First-principles data

In experiments on MgRh (Pm-3m), the volume is 14.88 Å³/atom (diffraction).
Q: What does r²SCAN give for CsCl-type MgRh (space group Pm-3m)?
A: The V/N is 14.7 Å^3/atom.

Q: What does r²SCAN give for orthorhombic Mn2Co3Al (space group Cmmm)?
A: The V/N is 11.4 Å^3/atom.

Q: What does HSE give for orthorhombic Hf2ZrTiO8 (space group Cmm2) (+1.2% biaxial strain in the (001) plane)?
A: The V/N is 12.2 Å^3/atom.

Task: estimate the r²SCAN result for TiFe6Al5 (space group C2/m).
Answer: V/N 12.3 Å^3/atom

Experimentally, unstrained CuGaS2 (I-42d) has a volume of 18.75 Å³/atom (diffraction).
Task: estimate the PET-OMat-S (machine-learned potential) result for chalcopyrite CuGaS2 (-1% uniaxial strain along [110]).
Answer: V/N 19.0 Å^3/atom

Task: estimate the r2SCAN+rVV10 result for triclinic C16H15AgN4O3S (space group P-1).
Answer: V/N 10.5 Å^3/atom

Q: What does r²SCAN give for monoclinic NaCa2RuO6 (space group P21/c)?
A: The V/N is 12.2 Å^3/atom.

Task: estimate the r²SCAN result for ZnFe2GeN4 (space group Pc).
Answer: V/N 11.2 Å^3/atom

Q: What does GGA-PBEsol give for Ru2Al3 (space group I4/mmm)?
A: The V/N is 13.5 Å^3/atom.

Q: What does r²SCAN give for tetragonal V3Pd2 (space group I4/mmm)?
A: The V/N is 14.1 Å^3/atom.

Task: estimate the r2SCAN+U result for monoclinic Cs2TlUCl8 (space group P2/m).
Answer: V/N 39.3 Å^3/atom

Q: What does r²SCAN give for monoclinic Cd3PbS2Te2 (space group Pm)?
A: The V/N is 31.1 Å^3/atom.

In experiments on unstrained NiS (P63/mmc), the volume is 13.71 Å³/atom (300 K, diffraction).
Q: What does PET-OMAD-S (machine-learned potential) give for hexagonal NiS (-2.25% biaxial strain in the (0001) plane)?
A: The V/N is 12.5 Å^3/atom.

Q: What does GGA-PBEsol give for La4GePTe2 (space group Cmmm)?
A: The V/N is 30.4 Å^3/atom.

Q: What does GGA-PBEsol give for cubic CoGe2 (space group Fm-3m)?
A: The V/N is 14.6 Å^3/atom.

Task: estimate the r²SCAN result for tetragonal Hg2SnSiAs4 (space group I-4).
Answer: V/N 26.3 Å^3/atom